First-principles data

- cesium bismuth telluride (space group C2/m, no. 12): SCAN V/N 37 Å3/atom [measured: volume = 36.49 Å³/atom (293 K, diffraction)]